Calculations on Ca3Tl3SeS2Cl3 [Cm] (uniaxial [100] strain of +1%) with AK13 yield a computed band gap of 3.9 eV.
With DD-RSH-CAM, we obtain for m-hafnium oxide (+3% shear deformation between [010] and [001]) a computed band gap of 6.7 eV. Experiment gives unstrained HfO2 (monoclinic, P21/c) a band gap of 5.7 eV.
With revTPSS, we obtain for karrooite (magnesium dititanate) [Cmcm] a computed band gap of 2.9 eV. In experiments on it, the band gap is 3.6 eV (298 K).
Calculations on InGaS3 [Cmc2_1] ((010)-plane biaxial strain: -1.2%) with r2SCAN+D3(BJ) yield a computed band gap of 2.5 eV. When unstrained InGaS3 (P61) is measured, the band gap is 2.73 eV (imaging spectroscopic ellipsometry).
With vdW-DF2, we obtain for Au5InF8 [I-4] (on the lattice of Ag5InF8) a computed band gap of 0.0 eV.
Calculations on Fe3Zn3As4 [Cm] with r2SCAN+rVV10 yield a computed band gap of 0.0 eV.
Calculations on CsAgV2Cl8 [P-3] with r2SCAN+U+rVV10 yield a computed band gap of 2.0 eV.
Calculations on Cu2PuI8 [C2/m] with r2SCAN+U+rVV10 yield a computed band gap of 0.3 eV.
Calculations on C10H6O6 [C2/c] with PBEsol+D3(BJ) yield a computed band gap of 2.4 eV.